Computed values

At the r²SCAN level, ScOF (space group Pca21) shows a net magnetization of 0.0 μ_B/atom. According to r2SCAN+rVV10, RbW4S8 (space group P-1, no. 2) has a theoretical band gap of 0.0 eV. At the VASP (PBEsol with hybrid band edges) level, 10^16 cm⁻³ Zn-doped CuGaS2 from growth at 950 °C, Cu share 1 and anion share 1 shows a log10 of the p-type carrier density in 1/cm³ of 18.33, a base-10 logarithm of the compensating charge per cubic centimeter of 19.54, a log10 dopant solubility [cm^-3] of 21.34 and a dopant supersaturation of -1.37 eV. At the r²SCAN level, CoTaN2 (space group P63/mmc, no. 194) shows a ρ of 11.14 g cm⁻³, a formation energy ΔEcp relative to the most competing phases of 260 meV/atom, a cohesive energy (E_coh) of 6.16 eV/atom and a N(EF) of 0.21 per eV per atom. According to HSEsol, CdAl2Se4 (space group Amm2, no. 38) has a net magnetization of 0.0 μ_B/atom. According to GGA-PBEsol, HfTiNbN3 (space group C2, no. 5) has an average volume per atom of 10 Å3/atom. At the r2SCAN+rVV10 level, Ce(HPO3)2 (space group P-3m1, no. 164) shows an average volume per atom of 13 Å3/atom. As measured, Ce(HPO3)2 (P-3m1) has a volume of 14.28 Å³/atom (293 K, diffraction). According to r²SCAN, Mn2Ni2SbAs (space group I-42d) has a ρ of 7.39 g cm⁻³, a formation energy ΔEcp relative to the most competing phases of 19 meV/atom, a cohesive energy (E_coh) of 3.91 eV/atom and a N(EF) of 0.31 per eV per atom. According to HSE, CsK2CdI5 (space group I4/mcm, no. 140) has a theoretical direct gap Eg^dir of 3.68 eV. According to GGA-PBE, L10 TiGa (space group P4/mmm) has a density of states within about 0.2 eV of the Fermi energy of 0.731 states/eV per atom, a mean carrier speed at the Fermi energy of 4.136 10⁵ m/s, an isotropically averaged Drude plasma energy of 4.867 eV, an ab-plane unscreened plasma frequency of 5.160 eV, a c-axis unscreened plasma energy of 4.222 eV and a product of resistivity and electron mean free path, averaged over directions of 9.608 10⁻¹⁶ Ω m². At the a calculation of effective masses (r2SCAN on HSE06's structure, without spin-orbit coupling) level, CdCN2 (space group R-3m, no. 166) shows an effective hole mass mh* along the direction of smallest mass of 0.54 m_0, a hole effective mass in the heaviest direction of 1.18 m_0, a vertical energy spacing from the valence band edge to the next band below of 2.63 eV, a smallest r2SCAN-calculated vertical energy difference between the electron band and the next band near the CB edge of 3.71 eV and a closest approach in energy of the top valence band to the next lower band around the VBM of 0.00 eV. At the GGA-PBEsol level, NiSi2 (space group Fm-3m) shows a bulk modulus of 156 GPa. According to r2SCAN0, Cs2NaLuCl6 double perovskite has a net magnetization of 0.0 μ_B/atom. According to GGA-PBE, RbLuF4 (space group P4/mmm) has a ρ of 5.71 g cm⁻³, a formation energy ΔEcp relative to the most competing phases of 56 meV/atom and a cohesive energy (E_coh) of 5.17 eV/atom. At the GGA-PBEsol level, TiW3 (space group Cmmm, no. 65) shows a λ of 0.404 and an electronic mean free path ℓ at room temperature of 10.27 nm. According to r2SCAN+rVV10, LiLuTe2 (space group P3m1, no. 156) (remark: without LO-TO splitting) has a highest optical phonon frequency at Γ of 342 1/cm. At the GGA-PBEsol level, Y2Al (space group Pnma, no. 62) (wavelength: 633, thickness: 10) shows a minimum plasma energy over polarizations of 2.09 eV, a spectral reflectance at 633 nm of 54 %, a negative of the ratio of the real to the imaginary part of the permittivity at 633 nm of 0.06, a perceptual lightness L* of 78, a CIELAB a* of 2 and a CIELAB yellow-blue coordinate b* of 2. According to r²SCAN, Yb2Tl (space group Pnma) has an E_f of -0.4 eV/atom. At the r2SCAN, with polar phonons by Feynman's polaron level, Rb3BrF2 (space group Immm, no. 71) shows a mp* (large electron polaron) of 1.433 m_0. At the GGA-PBE level, MS2-LiB (space group P63/mmc, no. 194) shows a ρ of 1.30 g cm⁻³, a formation energy ΔEcp relative to the most competing phases of -15 meV/atom, a cohesive energy (E_coh) of 4.11 eV/atom and a N(EF) of 0.17 per eV per atom. At the Boltzmann equation in PET-MAD, on a structure that the potential relaxed and DFT didn't level, Rb4Al3Ge3O12Br (space group P-43n, no. 218) (temperature: 300) shows a MLIP-BTE ⟨κ_lat⟩ at room temperature of 1.15 W m⁻¹ K⁻¹, a κL along the highest-κL direction (BTE, MLIP, 300 K) of 1.15 W m⁻¹ K⁻¹, a lattice thermal conductivity along the least conductive direction at room temperature (BTE, machine-learned potential) of 1.15 W m⁻¹ K⁻¹, an anisotropy factor κ_lat(max)/κ_lat(min) at room temperature from the BTE with MLIP force constants of 1.00, an isotopically pure mean κL at room temperature (MLIP, BTE) of 1.15 W m⁻¹ K⁻¹ and a MLIP-BTE average phonon linewidth normalized by frequency at room temperature of 5.4 %. According to r²SCAN, KLiGeF6 (space group P312, no. 149) has an E_f of -3.0 eV/atom. At the r²SCAN level, CsAuS (space group Cmcm, no. 63) (no spin) shows a theoretical band gap of 2.2 eV. At the GGA-PBEsol level, wurtzite CdS (space group P63mc, no. 186) (at 2 GPa) shows a lowest zone-center optical phonon frequency (negative if imaginary) of 37.16 1/cm, a κl,avg (300 K) of 10.74 W m⁻¹ K⁻¹, a phonon thermal conductivity perpendicular to the c-axis at room temperature of 10.43 W m⁻¹ K⁻¹, a κL,c(300 K) of 11.36 W m⁻¹ K⁻¹ and a mean phonon thermal conductivity κph at room temperature, excluding phonon-isotope scattering of 11.22 W m⁻¹ K⁻¹. Experiment gives CdS (greenockite, P63mc) at ambient pressure a thermal conductivity of 14 W/(m K) (in the basal plane). Experiment gives CdS (wurtzite, P63mc) at ambient pressure a thermal conductivity of 0.16 W/(cm K) (298 K) and a thermal conductivity of 0.2 W/(cm K) (along c). According to GGA-PBE, zinc-blende SiGe (+1% biaxial strain in the (001) plane) has a me* of 0.28 m_0. According to r²SCAN, LiOsWO6 (space group P321) has a formation energy ΔEcp relative to the most competing phases of 37 meV/atom. According to r²SCAN, KHf2O3F3 (space group P-6, no. 174) has a theoretical band gap of 4.0 eV. According to HSE, Y2GeBr2 (space group R-3m, no. 166) has a theoretical band gap of 0.6 eV. According to BLYP, CsCl-type CoAl (+1.5% biaxial strain in the (111) plane) has an average volume per atom of 12 Å3/atom. At the SevenNet-0 (machine-learned potential) level, HgZnSeTe (space group P3m1) shows an E_f of -0.4 eV/atom. According to r²SCAN, ScP2O6F (space group I-42d, no. 122) has a ρ of 2.72 g cm⁻³, a formation energy ΔEcp relative to the most competing phases of -11 meV/atom and a cohesive energy (E_coh) of 5.78 eV/atom. At the r²SCAN level, CaLu2HfO6 (space group P21) shows a ρ of 8.57 g cm⁻³, a formation energy ΔEcp relative to the most competing phases of 51 meV/atom and a cohesive energy (E_coh) of 7.12 eV/atom.